Simulation summary

CuAu-ordered InCuS2 [P-4m2] by r²SCAN+D3(BJ) → electron effective mass m* 0.08 m0 [experiment: InCuS2 (I-42d): electron mass 0.16 m_e]
NaCl(100) (Fm3̄m)/PbClF(001) (P4/nmm) junction by r²SCAN+rVV10 → W_sep 0.481 J m⁻², shortest interatomic distance across the interface 2.67 Å, interfacial dipole shift -0.621 eV
hexagonal AuBaP [#194] by r²SCAN+rVV10 → DOS(EF) 0.078 per eV per atom
monoclinic PbSi₃ [#12], at the lattice parameters of GeSi₃ by HSE → calculated Eg 0.00 eV
orthorhombic LaV₂O₉I [#57], point defect Ni_V, 4c site (0.47, 0.25, 0), in equilibrium with the host's decomposition products by r²SCAN with HSE06 band edges → defect formation energy ΔHD,q (q = -3, EF = EV) 9.19 eV
tetragonal CuTiSiP [#129] by GGA-PBEsol → lowest zone-center optical phonon frequency (negative if imaginary) 117.3 cm-1
orthorhombic TaGaO₄ [#65] by r²SCAN → vibrational free energy F_vib at T = 50 K 70 meV per atom, vibrational free energy F_vib at T = 100 K 69 meV per atom, vibrational free energy F_vib at T = 200 K 61 meV per atom, vibrational free energy F_vib at T = 298 K 45 meV per atom, vibrational free energy F_vib at T = 600 K -37 meV per atom, vibrational free energy F_vib at T = 1000 K -201 meV per atom
KCoTaS3 [P21/m] by r²SCAN → potassium 3p occupation number per atom 6.0, barycentre of the filled part of the K 3p band referenced to the Fermi energy -15.07 eV, cobalt 3d occupation number per atom 7.8, barycentre of the filled part of the Co 3d band referenced to the Fermi energy -2.51 eV, tantalum 5d occupation number per atom 3.8, sulfur 3p occupation number per atom 4.7